Calculated properties

* Li3Mn2US6 (space group C2/m): HSE06 calculated least direct gap 2.13 eV
* Fe3RhPd2 (space group Cmmm): r2SCAN absorption of a small sphere in water (400 to 700 nm) 12 μm²/μm³, absorption of a small sphere in water (700 to 1350 nm) 5.3 μm²/μm³
* Sc5Si2Sb (space group I4/mcm): r2SCAN net spin moment (with spin-orbit coupling) 2.27 μB per formula unit
* CsRbMgPb (space group P2_1/m): HSE06 calculated band gap 0.30 eV
* hexagonal Ta2GaC(0001)/orthorhombic MgGeN2(010) stack: r2SCAN+rVV10 shortest distance across 2.00 Å, interface dipole 1.60 eV
* Y4N2Se2S (space group C2/m): r2SCAN with spin–orbit coupling undoped Seebeck coefficient (900 K) -93 μV/K
* C5N4 (space group R3c), at 3 GPa: HSE06+D3 volume 12.4 Å³/atom
* Sc2BC2 (space group I4/mmm): isotropic Eliashberg theory in r2SCAN superconducting temperature by isotropic Eliashberg theory in r2SCAN 0.0 K
* Mo0.5W0.5S2/PtSeS bilayer: r2SCAN+rVV10 binding energy 16.00 meV/Å², spacing 3.363 Å, interface dipole -0.034 eV
* CuCrS2 (space group P3m1): r2SCAN with spin–orbit coupling magnetic anisotropy constant -0.28 MJ/m³, magnetic anisotropy energy -0.12 meV per magnetic atom
* quadruple perovskite EuCu3Fe4O12: r2SCAN volume 9.8 Å³/atom; vs measured: volume = 10.02 Å³/atom (100 K, diffraction)
* BaCdSe2 (space group Pnma): r2SCAN+rVV10 bulk modulus 41 GPa